Task: estimate the r2SCAN result for Sr2VO3(PO4) (Cm).
Answer: r2SCAN band gap without spin-orbit coupling 3.69 eV

Task: estimate the r2SCAN result for VZn2BiO6 (P-1, no. 2).
Answer: r2SCAN band gap without spin-orbit coupling 3.02 eV
As measured, VZn2BiO6 (P-1) has a band gap of 2.4 eV (powder, diffuse reflectance).